body-centered cubic V: calculated and measured properties

Cohesive energy
- calculated, r2SCAN meta-GGA: 4.67 eV/atom
- calculated, DFT (PBE): 5.38 eV/atom
- calculated, r²SCAN+rVV10: 4.93 eV/atom
- measured: 123 kcal/mol, or 5.33 eV per atom (298 K)
- measured: 502 kJ/mol, or 5.2 eV per atom (bcc, enthalpy of atomization)

Band gap
- calculated, GW (G0W0 from PBEsol): 0.00 eV
- calculated, DFT (PBEsol): 0.00 eV
- calculated, HSE12s+SOC: 0.00 eV
- calculated, rSCAN: 0.00 eV
- calculated, DFT-LDA: 0.00 eV
- calculated, HSE06 hybrid DFT: 0.00 eV
- calculated, r2SCAN meta-GGA: 0.00 eV
- calculated, r²SCAN-L: 0.00 eV
- calculated, MS2: 0.00 eV
- calculated, MS-PBEl: 0.00 eV
- calculated, DFT (PBE): 0.00 eV
- calculated, SCAN: 0.00 eV
- calculated, PBEsol+DMFT: 0.00 eV
- calculated, PBEsol+SOC: 0.00 eV
- measured: 0 eV (a metal, no gap)

Debye temperature
- calculated, r²SCAN+rVV10: 302 K
- calculated, BLYP: 164 K
- calculated, optB86b-vdW: 289 K
- calculated, MEAM (force field): 406 K
- calculated, AM05: 334 K
- calculated, DFT (PBEsol): 333.6 K
- calculated, DFT-LDA: 284.3 K
- calculated, BEEF-vdW: 321 K
- calculated, revPBE+D3: 356 K
- calculated, MACE-MPA-0 (machine-learned potential): 255.3 K
- calculated, r2SCAN meta-GGA: 306 K
- calculated, DFT (PBE): 334.7 K
- calculated, rVV10: 349 K
- calculated, CHGNet 0.3.0 (machine-learned potential): 385.7 K
- measured: 380 K (compiled low-temperature limit)
- measured: 390 K (bcc, mean value)
- measured: 383 K (A2)

C44
- calculated, r²SCAN+rVV10: 17.5 GPa
- calculated, vdW-DF2: 10.8 GPa
- calculated, PET-MAD-S 1.6 (machine-learned potential): 16.37 GPa
- calculated, optB86b-vdW: 15.4 GPa
- calculated, DFT-LDA: 9.54 GPa
- calculated, WC: 19.32 GPa
- calculated, BLYP: 2.9 GPa
- calculated, PET-OMAD-S (machine-learned potential): -5.29 GPa
- calculated, DFT (PBE): 23.3 GPa
- calculated, r2SCAN meta-GGA: 16.3 GPa
- calculated, r²SCAN+D4: 16.3 GPa
- calculated, vdW-DF-cx: 17.6 GPa
- calculated, CHGNet 0.3.0 (machine-learned potential): 43.51 GPa
- calculated, DFT (PBEsol): 21.56 GPa
- measured: 43.53 GPa (cubic, single crystal, 200 K)
- measured: 42.55 GPa (single crystal, 293 K, adiabatic)

Entropy at 300 K
- calculated, DFT (PBEsol): 30.01 J/(K mol V)
- calculated, DFT (PBE): 30.78 J/(K mol V)
- calculated, r2SCAN meta-GGA: 30.61 J/(K mol V)
- calculated, DFT-LDA: 29.94 J/(K mol V)
- measured: 28.936 J/(mol K) (standard entropy, bcc, 298.15 K, critical evaluation)
- measured: 28.9 J/(mol K) (standard entropy, bcc, 298 K)

Resistivity at 300 K
- calculated, r2SCAN meta-GGA: 28 μΩ cm
- calculated, DFT (PBEsol): 24.17 μΩ cm
- measured: 20 μΩ cm (bcc, 298 K)

Volume
- calculated, DFT-LDA: 12.54 Å³/atom
- calculated, WC: 12.98 Å³/atom
- calculated, HSE06 hybrid DFT: 13.05 Å³/atom
- calculated, r²SCAN0: 13.74 Å³/atom
- calculated, MEAM (force field): 13.92 Å³/atom
- calculated, r²SCANh: 13.35 Å³/atom
- calculated, AM05: 12.95 Å³/atom
- calculated, rVV10: 13.6 Å³/atom
- calculated, r2SCAN meta-GGA: 13.28 Å³/atom
- calculated, PBE0: 13.25 Å³/atom
- calculated, revPBE+D3: 12.53 Å³/atom
- calculated, DFT (PBE): 13.47 Å³/atom
- calculated, DFT (PBEsol): 12.96 Å³/atom
- calculated, MS-PBEl: 13.38 Å³/atom
- measured: 13.88 Å³/atom (diffraction)
- measured: 13.83 Å³/atom (diffraction)

Transverse speed of sound
- calculated, DFT (PBEsol): 2.325 km/s
- calculated, r²SCAN+D4: 2.15 km/s
- calculated, optB88-vdW: 1.77 km/s
- calculated, MACE-MPA-0 (machine-learned potential): 1.78 km/s
- calculated, WC: 2.258 km/s
- calculated, OFR2: 2.21 km/s
- calculated, r2SCAN meta-GGA: 2.14 km/s
- calculated, MEAM (force field): 2.888 km/s
- calculated, rVV10: 2.49 km/s
- calculated, PET-MAD-S 1.6 (machine-learned potential): 1.987 km/s
- calculated, vdW-DF3-opt2: 2.11 km/s
- calculated, DFT-LDA: 1.981 km/s
- calculated, optB86b-vdW: 2.1 km/s
- calculated, DFT (PBE): 2.37 km/s
- measured: 2774 m/s, or 2.774 km/s (293 K)

C11
- calculated, MEAM (force field): 233 GPa
- calculated, PET-OMAD-S (machine-learned potential): 214.2 GPa
- calculated, LAK: 215 GPa
- calculated, optB88-vdW: 266 GPa
- calculated, r2SCAN meta-GGA: 278.7 GPa
- calculated, WC: 290 GPa
- calculated, MS2: 273.8 GPa
- calculated, DFT (PBEsol): 294 GPa
- calculated, RPBE: 248.3 GPa
- calculated, PET-OMat-S (machine-learned potential): 236.1 GPa
- calculated, DFT-LDA: 313.9 GPa
- calculated, DFT (PBE): 269 GPa
- calculated, OFR2: 279 GPa
- calculated, AM05: 293 GPa
- measured: 228 GPa (cubic, single crystal, 293 K)

Young's modulus
- calculated, PET-MAD-S 1.6 (machine-learned potential): 69.67 GPa
- calculated, r2SCAN meta-GGA: 85.6 GPa
- calculated, vdW-DF3-opt2: 82.3 GPa
- calculated, DFT (PBE): 100 GPa
- calculated, DFT (PBEsol): 100 GPa
- calculated, RPBE: 101 GPa
- calculated, DFT-LDA: 76.1 GPa
- calculated, r²SCAN+D3: 86.6 GPa
- calculated, vdW-DF2: 61.2 GPa
- calculated, optB88-vdW: 58.1 GPa
- calculated, HSE06+D3: 79.8 GPa
- calculated, BEEF-vdW: 94.5 GPa
- calculated, MACE-MPA-0 (machine-learned potential): 58.68 GPa
- calculated, revPBE: 101 GPa
- measured: 132 GPa
- measured: 131 GPa (bcc, average)
- measured: 128 GPa (bcc)